Calculated properties

r2SCAN+U predicts that Li6Mn2O5F2 (space group P1) has an atomic volume of 9.3 Å^3/atom.
r2SCAN+rVV10 gives C(111) (Fd-3m)/ZnO(0001)A (P63mc) a shortest interatomic distance across the interface of 1.35 Å.
DFT-r2SCAN gives YbCoIn5 (space group P4/mmm, No. 123) a calculated band gap in the presence of spin-orbit coupling of 0.00 eV. Experiment gives it a band gap of 0 eV (a metal, no gap).
DFT-HSE06 gives Ti2Hf5C7 (space group R3m, No. 160) (remark: without LO-TO splitting) a highest phonon wavenumber at q = 0 (without LO–TO splitting) of 774 cm^-1.